With r2SCAN+rVV10, we obtain for tetragonal Pd2TiTe2 (space group I-42d, tetragonal) a total (electronic + ionic) dielectric constant of 20.8. With PBE+D3(BJ), we obtain for monoclinic AlCl3 (aluminum trichloride) (space group C2/m, monoclinic) (ε_biax = +2% in the (001) plane) a total (electronic + ionic) dielectric constant of 5.7. With DFT-PBEsol, we obtain for rhombohedral LiAlO2 (lithium metaaluminate) (space group R-3m, rhombohedral) (at the lattice parameters of LiRhO2) a total (electronic + ionic) dielectric constant of 24.2. Calculations on monoclinic K2MgCl4 (space group P2_1, monoclinic) with DFT-r2SCAN yield a total (electronic + ionic) dielectric constant of 6.1. Calculations on monoclinic Zn3Si2GeN6 (space group C2/m, monoclinic) with DFT-PBEsol yield a total (electronic + ionic) dielectric constant of 48.9. Calculations on BaSrNCl (space group P21/m) with DFT-PBEsol yield a total (electronic + ionic) dielectric constant of 23.2. With DFT-PBE, we obtain for rhombohedral Cs2O (cesium monoxide) (space group R-3m, rhombohedral) (ε_biax = -1% in the (0001) plane) (remark: doubtful) a total (electronic + ionic) dielectric constant of 12.0. With DFT-PBEsol, we obtain for cubic trisilicon tetranitride a total (electronic + ionic) dielectric constant of 12.6. Measurements on Si3N4 (phase not stated) find a static permittivity of 7 (microwave). Calculations on orthorhombic Hf3ZrO8 (space group Immm, orthorhombic) with DFT-PBE yield a total (electronic + ionic) dielectric constant of 31.2. With DFT-r2SCAN, we obtain for NaAsTe2 (space group R-3m) a total (electronic + ionic) dielectric constant of 112.3. Calculations on monoclinic SiO2 (silicon(IV) oxide) (space group C2/c, monoclinic) with DFT-PBEsol yield a total (electronic + ionic) dielectric constant of 4.0. In the lab, SiO2 (amorphous) shows a static permittivity of 3.9 (298 K). With DFT-PBEsol, we obtain for BaCl2 (space group Pnma) (-2.25% biaxial strain in the (100) plane, other dimensions held) a total (electronic + ionic) dielectric constant of 9.1. Experiment gives unstrained BaCl2 (Pnma) a static permittivity of 11.4 (298 K, at 60 MHz). With r2SCAN+rVV10, we obtain for tetragonal Na2LiPS4 (space group I-42m, tetragonal) a total (electronic + ionic) dielectric constant of 10.5. With DFT-r2SCAN, we obtain for Cs2Y2(SeO5)(SeO4)2 (space group C2/c) a total (electronic + ionic) dielectric constant of 7.6. Calculations on rocksalt sodium bromide (space group Fm-3m, cubic) (+2.4% (001) biaxial strain, out-of-plane dimension fixed) with DFT-PBE yield a total (electronic + ionic) dielectric constant of 8.2. In the lab, unstrained NaBr (Fm-3m) shows a static permittivity of 6.28 (tabulated). With r2SCAN+rVV10, we obtain for tetragonal CsPb2Br5 (space group I4/mcm) a total (electronic + ionic) dielectric constant of 33.3.